First-principles data

HSE06 + SOC gives MgPTe3 (C2/m) a undoped Seebeck coefficient (best conducting, 900 K) of -287 μV/K, a undoped Seebeck coefficient (second, 900 K) of -330 μV/K and a undoped Seebeck coefficient (third, 900 K) of -39 μV/K. r2SCAN meta-GGA predicts that AlB4V (Immm) has a field gradient Vzz (V) of -0.91 ×10²¹ V/m², a field gradient's asymmetry (V) of 0.91, a quadrupole coupling size (V) of 1.14 MHz, a highest NQR line (V) of 0.223 MHz, a field gradient Vzz (Al) of 0.77 ×10²¹ V/m² and a field gradient's asymmetry (Al) of 0.30. r2SCAN meta-GGA predicts that B3CrTi (Cmcm) has a bulk modulus of 205 GPa. HSE06 hybrid DFT predicts that N on C's site next to S on C's site in C (Fd-3m) (remark: N_C–S_C(-1) has rearranged away from the named sites; shallow levels aren't counted) has a lowest stable charge of -1 e. r²SCAN + SOC predicts that In2MoO6 (P4_2/mnm) (remark: The undoped crystal's own electrons and holes change the coefficient by 10 μV/K or more up to 10¹⁸ per cm³ at 900 K, and the second set's often at heavier doping and lower temperature too. Those values hang on the gap, and on giving electrons and holes the same relaxation time. r2SCAN usually makes a gap too narrow. HSE06 gives these bands a gap of 2.32 eV) has a undoped conductivity over relaxation time (900 K) of 0.0017 ×10¹⁸ per Ω m s. r²SCAN with HSE06 band edges gives Mn substituting for Hf in Hf3N2O3 (Cm) (site 2a at 0.05 0 0.68) a unpaired electrons (charge +3) of 0.00, a unpaired electrons (charge +2) of 1, a unpaired electrons (charge +1) of 2, a unpaired electrons (charge 0) of 3, a unpaired electrons (charge -1) of 4 and a unpaired electrons (charge -2) of 5. r2SCAN meta-GGA gives In4RaSe7 (P3_1) a shear modulus of 9 GPa and a Young's modulus of 25 GPa. r2SCAN meta-GGA predicts that Ti2Fe2CoIrAl2 (P-4m2) has a net moment of 0.00 μB/atom. SCAN gives KOs2O6 (Fd-3m) (remark: in its own antiferromagnetic order) a net moment of 0.00 μB/atom. HISS predicts that Br2Sn (C2/m) (on the lattice of SnCl2) has a calculated band gap of 2.10 eV. Experiment gives unstrained Br2Sn (Pnma) a band gap of 3.5 eV (single crystal, 300 K, optical absorption). HSE06 + SOC predicts that electrons in Ge2SiS4 (P21/c) has a Seebeck coefficient at 300 K (doping 1e+18 per cm³) of -623 μV/K, a Seebeck coefficient at 300 K (doping 1e+19 per cm³) of -425 μV/K, a Seebeck coefficient at 300 K (doping 1e+20 per cm³) of -233 μV/K and a Seebeck coefficient at 300 K (doping 1e+21 per cm³) of -78 μV/K. r2SCAN meta-GGA predicts that K2AgIrCl6 (P-3m1) (+1% uniaxial strain along [1-100], other dimensions held) (remark: without LO-TO splitting) has a top optical phonon of 317 cm-1. MACE-MPA-0 (machine-learned potential) predicts that Hf2Ni3Si4 (P-3m1) has a bulk modulus of 140 GPa. HSE06 hybrid DFT gives Li4SSe3 (P3m1) (+5.4% shear strain between [0001] and [11-20]) a lowest optical phonon at the zone centre (negative if imaginary) of 12.45 cm⁻¹. r²SCAN+rVV10 with HSE06 band edges predicts that interstitial Ge in orthorhombic GeS (Pnma) (in the growth that favours it most) (remark: further charges may be stable) has a formation energy with Fermi level in mid gap of 2.57 eV. r²SCAN+rVV10 shifted to the HSE06 gap predicts that Cs2Pd3S4 (Fmmm) has a calculated onset above band gap of 0.14 eV, an onset of direct absorption at 10 per μm of 2.72 eV, a direct absorption at 589 nm of 0.00 per μm and an efficiency of an ideal solar cell 0.5 μm thick by direct absorption of 11.7 %. r²SCAN+rVV10 gives Te2V (C2/m) a states at Fermi level with spin-orbit coupling of 0.47 per eV per atom. r2SCAN meta-GGA gives LaO3PdRb (C2/m) a volume of 16.9 Å³/atom. r2SCAN meta-GGA predicts that GaN2OP (Cc) has a net moment of 0.00 μB/atom. r2SCAN meta-GGA gives Rh2In3 (Immm) a unscreened plasma energy of free electrons of 5.72 eV, a least unscreened plasma energy over polarisations of 4.47 eV, a lowest plasmon of 13.22 eV, a plasmonic quality −ε1/ε2 at 633 nm of 0.11, a sunlight absorbed by an opaque piece of 43 % and a daylight through a 10 nm film of 40 %. PET-OMat-S (machine-learned potential) predicts that HfMoRhZr (F-43m) has a lowest optical phonon at the zone centre (negative if imaginary) of 148.7 cm⁻¹. r2SCAN meta-GGA predicts that CaGa7MgSr (P-4m2) (2 + 2 superlattice) has an energy of formation of -0.45 eV/atom. r2SCAN meta-GGA predicts that Ir2TiZr (Cmcm) has a field gradient Vzz (Zr) of -3.45 ×10²¹ V/m², a field gradient's asymmetry (Zr) of 0.44, a quadrupole coupling size (Zr) of 14.7 MHz, a highest NQR line (Zr) of 4.25 MHz, a field gradient Vzz (Ti) of 2.13 ×10²¹ V/m² and a field gradient's asymmetry (Ti) of 0.26. r²SCAN+rVV10 predicts that Cl5HgNaTl2 (Cmc2_1) has a calculated least direct gap of 2.20 eV and a calculated band gap with spin-orbit coupling of 2.19 eV. r2SCAN meta-GGA gives AgBiGaIn (F-43m) an electrons per atom (filled shells, Ag 4d) of 9.8, a band centre from the Fermi level (filled shells, Ag 4d) of -5.09 eV, an electrons per atom (filled shells, In 5s) of 1.5, a band centre from the Fermi level (filled shells, In 5s) of -4.77 eV, an electrons per atom (filled shells, In 5p) of 1.7 and a band centre from the Fermi level (filled shells, In 5p) of -4.03 eV. r²SCAN+rVV10 gives Bi5InSr8 (I-4) an energy of formation of -0.99 eV/atom. r2SCAN meta-GGA predicts that MgPt2Zn (P4/mmm) has an electrons per atom (filled shells, Pt 5d) of 9.3, a band centre from the Fermi level (filled shells, Pt 5d) of -3.28 eV, an electrons per atom (filled shells, Zn 3d) of 10 and a band centre from the Fermi level (filled shells, Zn 3d) of -7.35 eV. r²SCAN with HSE06 band edges predicts that interstitial S in Cu6S8SnW (F-43m) (in the growth that favours it most) (remark: further charges may be stable) has a formation energy with Fermi level at valence band top (charge 0) of 1.92 eV and a formation energy with Fermi level at valence band top (charge -1) of 3.57 eV. r2SCAN meta-GGA gives RhZnZr (P-62m) an electrons per atom (filled shells, Zr 4d) of 3.2, a band centre from the Fermi level (filled shells, Zr 4d) of -2.43 eV, an electrons per atom (filled shells, Rh 4d) of 8.5, a band centre from the Fermi level (filled shells, Rh 4d) of -2.87 eV, an electrons per atom (filled shells, Zn 3d) of 9.9 and a band centre from the Fermi level (filled shells, Zn 3d) of -7.28 eV. HSE06 hybrid DFT gives F16GeSn6 (C2/c) a calculated least direct gap of 4.70 eV, a calculated band gap with spin-orbit coupling of 4.69 eV and a calculated least direct gap with spin-orbit coupling of 4.69 eV. r²SCAN+U gives CrGeMnO6 (P4_2nm) (at 600 K) a cubic forces at classical thermal displacements percent of harmonic of 17, a four phonon percent of heat carrying phonons scattering of 5 and a tunnelling percent of conductivity of 9. r²SCAN+rVV10 predicts that BPS4 (I222) (at 300 K) has a lattice thermal conductivity within one 100 nm grain (a) of 23 W/(m K), a lattice thermal conductivity within one 100 nm grain (b) of 0.87 W/(m K) and a lattice thermal conductivity within one 100 nm grain (c) of 1.2 W/(m K).